Calculated properties

orthorhombic CsCuMgTe2 (cesium copper magnesium telluride) (Cccm) was studied in HSE06, where its calculated direct gap E_g^dir equals 2.76 eV.
hexagonal indium trichloride (P63/mmc) was studied in HSE06, where its calculated direct gap E_g^dir equals 4.18 eV.
Within HSE06, RbPbF3 (Pnma) is found to have a calculated direct gap E_g^dir of 4.58 eV.
Within PBE0, cubic Cs2RbBiF6 (cesium rubidium bismuth fluoride) (Fm-3m) is found to have a calculated direct gap E_g^dir of 6.99 eV and a D_calc of 4.62 g/cc.
monoclinic Zn3BeS4 (zinc beryllium sulfide) (Pm) was studied in HSE06, where its calculated direct gap E_g^dir equals 3.93 eV.
Ta4Pt5Sn5 (I-4) was studied in PBE, where its calculated direct gap E_g^dir equals 1.35 eV.
BaS3 (P-421m) was studied in HSE06, where its calculated direct gap E_g^dir equals 2.47 eV. As measured, BaS3 (P-421m) has an optical gap of 2.6 eV (give or take 0.1, at room temperature, from a Tauc plot of transmittance, on a polycrystalline film).
Within HSE06, monoclinic Cs-Au-Bi compound Cs4AuBi3 (P21) is found to have a calculated direct gap E_g^dir of 1.03 eV.
Within HSE06, tetragonal MgSiPoTe4 (I-4) is found to have a calculated direct gap E_g^dir of 1.87 eV.
triclinic FeIn2GaSe4 (iron indium gallium selenide) (P1) was studied in HSE06, where its calculated direct gap E_g^dir equals 1.15 eV.
monoclinic Pb2BiO2 (lead bismuth oxide) (C2/m) was studied in HSE06, where its calculated direct gap E_g^dir equals 0.95 eV.
Within HSE06, orthorhombic CdAs2Te2 (C2221) is found to have a calculated direct gap E_g^dir of 1.71 eV.
Within HSE06, rhombohedral Rb2MgHgF6 (rubidium magnesium mercury fluoride) (R-3m) is found to have a calculated direct gap E_g^dir of 5.09 eV.
Within PBEsol, Sr3VN3 (P63/m) is found to have a calculated direct gap E_g^dir of 0.66 eV.
monoclinic MnTiF7 (manganese titanium fluoride) (C2/c) was studied in r2SCAN+U, where its calculated direct gap E_g^dir equals 1.11 eV.
Within HSE06, trigonal Na2BeH4 (sodium beryllium hydride) (P-3m1) is found to have a calculated direct gap E_g^dir of 5.96 eV.
Within HSE06, hexagonal KZnAs (potassium zinc arsenide) (P63/mmc) is found to have a calculated direct gap E_g^dir of 1.24 eV.
Within HSE06, AgMgInBr6 (R3) is found to have a calculated direct gap E_g^dir of 3.20 eV.
trigonal KSnBiAs2 (potassium tin bismuth arsenide) (P3m1) was studied in HSE06, where its calculated direct gap E_g^dir equals 0.93 eV.
Within r2SCAN+rVV10, monoclinic TlAg2CuTe2 (thallium silver copper telluride) (C2/m) is found to have a calculated direct gap E_g^dir of 0.60 eV.
Within r2SCAN+U, monoclinic Na2CuFeO4 (sodium copper iron oxide) (P21/m) is found to have a calculated direct gap E_g^dir of 0.99 eV.
Ca6SiN2Se (P4/mmm) was studied in HSE06, where its calculated direct gap E_g^dir equals 0.97 eV, its D_calc equals 2.87 g/cc and its energy above the lowest-energy combination of other phases equals 5 meV atom⁻¹.
Within HSE06, orthorhombic Zr2WO6F2 (Cmm2) is found to have a calculated direct gap E_g^dir of 3.88 eV.
Within HSE06, KNaTl2Te4 (I422) is found to have a calculated direct gap E_g^dir of 0.70 eV.